First-principles data

Crystal & Space group & Case & measured & Functional & Result \\
\hline
Ba₃Ca₃Bi₂SbH₃ & R32 & - & - & HSE06 & cell parameter a 9.070 angstrom; lattice parameter c 14.76 angstrom; ρ 5.093 g/cc; nearest-neighbor distance averaged over all atoms 2.734 angstrom; shortest center-to-vertex distance in the Sb coordination polyhedron 2.999 angstrom; longest Sb bond length in the first coordination shell 2.999 angstrom \\
TiMo2Si3Ge3 & C2 & +2.4% uniaxial strain along [010] & - & r2SCAN & cell parameter a 4.767 angstrom; lattice constant b 8.435 angstrom; lattice parameter c 6.538 angstrom; ρ 6.846 g/cc; nearest-neighbor distance averaged over all atoms 2.560 angstrom; shortest center-to-vertex distance in the Si coordination polyhedron 2.547 angstrom \\
silver gallium telluride & R3m & - & - & r2SCAN & cell parameter a 4.477 angstrom; lattice parameter c 21.66 angstrom \\
GeSi₃C₃Sn & Cm & under biaxial strain of +1% in the (010) plane & - & r2SCAN & cell parameter a 6.856 angstrom; lattice constant b 6.844 angstrom; lattice parameter c 5.825 angstrom; ρ 4.597 g/cc; nearest-neighbor distance averaged over all atoms 2.007 angstrom; shortest center-to-vertex distance in the Ge coordination polyhedron 2.266 angstrom \\
CsCdInTe₃ & C2/c & - & - & AM05 & cell parameter a 12.684 angstrom; lattice constant b 12.686 angstrom; lattice parameter c 24.620 angstrom; angle between the a and c axes 97.41 degrees \\
alpha-AgGaO2 & R-3m & - & a = 2.989, c = 18.523 Å (3-layer polytype, powder XRD) & r2SCAN & cell parameter a 2.989 angstrom; lattice parameter c 18.633 angstrom \\
cesium antimony bromide & P3̄m1 & - & a = 7.902, c = 9.712 Å (layered vacancy-ordered perovskite, 300 K, powder XRD) & AM05 & cell parameter a 8.079 angstrom; lattice parameter c 9.844 angstrom \\
ScSiSe₃ & R3̄ & - & - & r2SCAN+D3(BJ) & cell parameter a 6.482 angstrom; lattice parameter c 19.93 angstrom; ρ 4.257 g/cc; nearest-neighbor distance averaged over all atoms 2.366 angstrom; average bond length from Si to its 4 closest atoms 2.273 angstrom \\